DFT results

With DFT (r2SCAN), we obtain for KF [No. 194] a position of the strongest infrared absorption line of 194 cm^-1, an IR intensity of the strongest mode of 188 km/mol per formula unit, a volume-normalised total infrared band strength of 7.80 km/mol per Å³, a relative contribution of the strongest band to the total infrared intensity of 65 % and a frequency of the highest optical mode at q = 0 neglecting LO–TO splitting of 288 cm^-1. When KF (Fm-3m) is measured, the highest zone-centre phonon is 185.8 cm⁻¹.